Calculated properties

1. RhNa2SbSe4 [P2/m], (1,1) superlattice: LAK (remark: doubtful: it includes the strain energy of another functional's geometry) heat of formation -0.66 eV atom⁻¹
2. Ni6MoTi [Pmm2]: r2SCAN unscreened Drude plasma frequency ħω_p 3.22 eV, lowest principal unscreened plasma frequency 2.64 eV, position of the lowest plasmon resonance 9.91 eV, αs (opaque sample) 37 %, visible light transmittance of a 10 nm film 11 %, hyperbolic bandwidth 0.00 eV
3. RhF3 (rhodium trifluoride) [R-3c]: HSE06 optical permittivity ε_opt 3.71, index of refraction (n) 1.93, birefringence Δn 0.072, electronic zero-frequency reflectivity R(0) 0.100, electronic polarizability volume 5.30 Å³ per formula unit
4. Be2MgN2 [P-3m1], (10-11)-oriented surface, Be termination above N, from the bulk band edges: HSE06 E_vac − E_VBM 4.49 eV
5. Ta2Se [P4/nmm]: PBEsol+SOC electron-phonon coupling strength 0.70, Σλ_ν/λ for the three lowest phonon branches (ν = 1–3) 40 %, Tc 3.6 K, anisotropic Tc 3.8 K, critical temperature Tc estimated with McMillan's equation 3.9 K, Allen-Dynes superconducting critical temperature 4.0 K; vs experiment: electron–phonon coupling constant = 0.61 (layered tetragonal, tP6, ceramic, by McMillan's formula, heat capacity with McMillan equation), superconducting temperature = 3.8 K (by susceptibility, resistivity and heat capacity, on a polycrystal)
6. Ti4HfSe10 [P-3m1]: r2SCAN+rVV10 Hf 5d partial density of states at the Fermi level per eV per Hf atom 0.024, Ti 3d partial density of states at the Fermi level per eV per Ti atom 0.28, Se 4p partial density of states at the Fermi level per eV per Se atom 0.057
7. CsZn2BO3Cl2 [R32]: r2SCAN+SOC band gap Eg including spin-orbit coupling (r2SCAN) 4.40 eV
8. KMgCrSe3 [P21/m]: r2SCAN+rVV10 magnetization 0.23 T